PBEsol+DMFT predicts that Nb2WReS8 (Pmm2) has an electronic specific-heat coefficient γ of 17.23 mJ/(mol K²).
PBEsol+DMFT predicts that Sr2PtNi3 (R-3m) has an electronic specific-heat coefficient γ of 21.648 mJ/(mol K²).
PBEsol+DMFT gives delafossite PdCoO2 (+4.5% shear strain between [1-100] and [0001]) an electronic specific-heat coefficient γ of 1.448 mJ/(mol K²). Experiment gives unstrained PdCoO2 (R-3m) a Sommerfeld coefficient of 1.28 mJ/(mol K²).
PBEsol+DMFT gives pyrite palladium diselenide (PdSe2) an electronic specific-heat coefficient γ of 5.040 mJ/(mol K²).
PBEsol+DMFT gives V2CS2 (P-3m1) an electronic specific-heat coefficient γ of 4.375 mJ/(mol K²).
PBEsol+DMFT predicts that ReTiMoS6 (P3m1) has an electronic specific-heat coefficient γ of 12.627 mJ/(mol K²).
PBEsol+DMFT gives iron tetranitride (FeN4) (P-1) (-1% biaxial strain in the (001) plane) an electronic specific-heat coefficient γ of 5.265 mJ/(mol K²).
PBEsol+DMFT gives Pd6Cu2Zn (Fmmm) an electronic specific-heat coefficient γ of 12.528 mJ/(mol K²).
PBEsol+DMFT predicts that CoRuP2 (P2_1/m) (+1% uniaxial strain along [010]) has an electronic specific-heat coefficient γ of 2.732 mJ/(mol K²).
PBEsol+DMFT predicts that NbW3(110) surface (Fm-3m) (6.7 Å film) has an electronic specific-heat coefficient γ of 12.240 mJ/(mol K²).
PBEsol+DMFT gives a (100) thin film of V4N3 (about 8 Å thick, with Cr for the outermost V) an electronic specific-heat coefficient γ of 27.601 mJ/(mol K²).
PBEsol+DMFT gives Ca6NiSb2(10-10) surface (P-62m) (14.2 Å film) an electronic specific-heat coefficient γ of 9.045 mJ/(mol K²).
PBEsol+DMFT predicts that Rh3Sn (Pm-3m) has an electronic specific-heat coefficient γ of 10.344 mJ/(mol K²).
PBEsol+DMFT gives Hf3Ru2Pt (P4/mmm) an electronic specific-heat coefficient γ of 8.952 mJ/(mol K²).
PBEsol+DMFT predicts that Co2NiAl (Fm-3m) (-1.6% uniaxial strain along [111]) has an electronic specific-heat coefficient γ of 49.88 mJ/(mol K²).
PBEsol+DMFT predicts that ScRhAu2 (I-4m2) has an electronic specific-heat coefficient γ of 4.256 mJ/(mol K²).
PBEsol+DMFT gives vanadium(IV) selenide (VSe2) (R3m) (at 0.5 GPa) an electronic specific-heat coefficient γ of 14.268 mJ/(mol K²).
PBEsol+DMFT predicts that MnWSe4 (P2/c) has an electronic specific-heat coefficient γ of 51.720 mJ/(mol K²).
PBEsol+DMFT predicts that ZrTiGe (I4/mmm) has an electronic specific-heat coefficient γ of 9.414 mJ/(mol K²).
PBEsol+DMFT predicts that NiPt (P3m1) has an electronic specific-heat coefficient γ of 19.060 mJ/(mol K²). Measurements on Pt0.5Ni0.5 (alloy, disordered fcc, Fm-3m) find a Sommerfeld coefficient of 12.81 mJ/(mol K²) (polycrystal, disordered, low-temperature specific heat).
PBEsol+DMFT gives MoPd6Au2 (C2/m) an electronic specific-heat coefficient γ of 21.636 mJ/(mol K²).
PBEsol+DMFT predicts that SrNi2Si2N(100) surface (I4/mmm) (3.8 Å film) has an electronic specific-heat coefficient γ of 9.726 mJ/(mol K²).
PBEsol+DMFT predicts that BaVO3 (Cmmm) has an electronic specific-heat coefficient γ of 8.710 mJ/(mol K²).
PBEsol+DMFT predicts that B20 CrGe (P213) has an electronic specific-heat coefficient γ of 13.342 mJ/(mol K²).
PBEsol+DMFT gives Hf2Zr2VSe10 (C2/m) an electronic specific-heat coefficient γ of 65.00 mJ/(mol K²).
PBEsol+DMFT gives HfVS3Te (P3m1) (+1.5% biaxial strain in the (0001) plane) an electronic specific-heat coefficient γ of 49.110 mJ/(mol K²).
PBEsol+DMFT gives V2InO6 (C2/m) an electronic specific-heat coefficient γ of 20.187 mJ/(mol K²).
PBEsol+DMFT predicts that ordered Hf0.8Ti0.2C (I4/m) has an electronic specific-heat coefficient γ of 0.646 mJ/(mol K²).
PBEsol+DMFT predicts that KRuPb2O6(010) surface (P2_1/c) (6.3 Å film) has an electronic specific-heat coefficient γ of 23.96 mJ/(mol K²).
PBEsol+DMFT predicts that the (110) surface of Ni5Cu (P4/mmm) (5.2 Å film) has an electronic specific-heat coefficient γ of 202.44 mJ/(mol K²).
PBEsol+DMFT gives ZrNbSnS6 (P3m1) an electronic specific-heat coefficient γ of 7.857 mJ/(mol K²).
PBEsol+DMFT predicts that LaYCo2(010) surface (Amm2) (6.0 Å film) has an electronic specific-heat coefficient γ of 15.448 mJ/(mol K²).